Calculated properties

MgMoN2 [P63/mmc] / AFQMC on the volume (with the RPA's size correction) / auxiliary-field QMC bulk modulus B 240.7 GPa / AFQMC equilibrium volume 9.68 Å^3/atom / AFQMC volume correction 0.4 % [measured: volume = 9.68 Å³/atom (298 K, diffraction)]